Computed values

Task: estimate the PET-OMat-S (machine-learned potential) result for PbCoS2 [P4/nmm].
Answer: atomic volume 20 Å^3/atom

Task: estimate the r²SCAN result for Hf3ZrO [Cm].
Answer: atomic volume 19 Å^3/atom

Q: What does r²SCAN give for TaAuAl2 [P4/mmm]?
A: The atomic volume is 16 Å^3/atom.

Q: What does r²SCAN give for ScZrRuIr [F-43m]?
A: The atomic volume is 17 Å^3/atom.

Task: estimate the r²SCANh result for GaAlS₃ [No. 9].
Answer: atomic volume 22 Å^3/atom

Task: estimate the r²SCAN result for LaMgSn [No. 129].
Answer: atomic volume 29 Å^3/atom

Q: What does r²SCAN give for monoclinic Nb6C5 [C2/m]?
A: The atomic volume is 12 Å^3/atom.
In the lab, Nb6C5 (C2/m) shows a volume of 12.00 Å³/atom (diffraction).

Task: estimate the r²SCAN+D3(BJ) result for HfI₂Cl [No. 40].
Answer: atomic volume 35 Å^3/atom

Q: What does PET-OMat-S (machine-learned potential) give for HfTiGe₂O₈ [No. 82] (at 8 GPa)?
A: The atomic volume is 10 Å^3/atom.

Q: What does r²SCAN+U give for Ba₃Sr₅Cu₅Co₃O₂₄ [No. 1]?
A: The atomic volume is 12 Å^3/atom.

Task: estimate the HSEsol result for D8m pentatungsten trisilicide (at 12 GPa).
Answer: atomic volume 13 Å^3/atom

Task: estimate the PBEsol result for Li₂LaLuTe₄ [No. 10].
Answer: atomic volume 28 Å^3/atom

Q: What does r²SCAN give for Pd₃RhNi [No. 8]?
A: The atomic volume is 14 Å^3/atom.

Task: estimate the HSE06 result for Sc₂HfCdC [No. 123].
Answer: atomic volume 19 Å^3/atom

Task: estimate the r²SCAN+rVV10 result for ferberite (FeWO4) [P2/c].
Answer: atomic volume 11 Å^3/atom
Measurements on it find a volume of 11.25 Å³/atom (diffraction).

Q: What does MACE-MPA-0 (machine-learned potential) give for Ge4AsP3 [I4mm] (at 6 GPa)?
A: The atomic volume is 18 Å^3/atom.

Task: estimate the rVV10 result for SnPtS₃Se [No. 8] (+2% uniaxial strain along [001]).
Answer: atomic volume 23 Å^3/atom

Task: estimate the r²SCAN result for La₃Pt₄In₄ [No. 71].
Answer: atomic volume 23 Å^3/atom

Task: estimate the r²SCAN result for copper indium ditelluride [No. 31].
Answer: atomic volume 30 Å^3/atom
In the lab, CuInTe2 (I-42d) shows a volume of 29.33 Å³/atom (diffraction).

Task: estimate the r²SCAN result for AgAu2Sn [Cmc21].
Answer: atomic volume 20 Å^3/atom

Q: What does PBEsol give for Hf₃ZrO₈ [No. 111]?
A: The atomic volume is 11 Å^3/atom.

Task: estimate the r²SCAN result for NiPd₃Zn₂ [No. 65].
Answer: atomic volume 14 Å^3/atom

Q: What does r²SCAN+U give for BaSr4Mo5O15 [P4/mmm]?
A: The atomic volume is 13 Å^3/atom.

Task: estimate the HISS result for ZrTiSi [No. 139].
Answer: atomic volume 17 Å^3/atom

Task: estimate the r²SCAN result for LiRhZnSn [No. 216].
Answer: atomic volume 15 Å^3/atom

Task: estimate the r²SCAN result for GeV4Se4S4 [F-43m].
Answer: atomic volume 20 Å^3/atom

Q: What does PET-MAD-S 1.6 (machine-learned potential) give for CaAu₄P₂ [No. 136]?
A: The atomic volume is 19 Å^3/atom.

Q: What does r²SCAN give for YFe4Si6 [I-42m]?
A: The atomic volume is 14 Å^3/atom.

Q: What does r²SCAN+rVV10 give for PbTcCl₆ [No. 12]?
A: The atomic volume is 28 Å^3/atom.

Q: What does r²SCAN give for Y2PdPt3Al2 [P3m1]?
A: The atomic volume is 19 Å^3/atom.

Q: What does r²SCAN give for Ba₂AuO₂Cl [No. 166] (+2% biaxial strain in the (11-20) plane)?
A: The atomic volume is 27 Å^3/atom.

Q: What does r²SCAN+U give for CuVO4 [C2/c]?
A: The atomic volume is 12 Å^3/atom.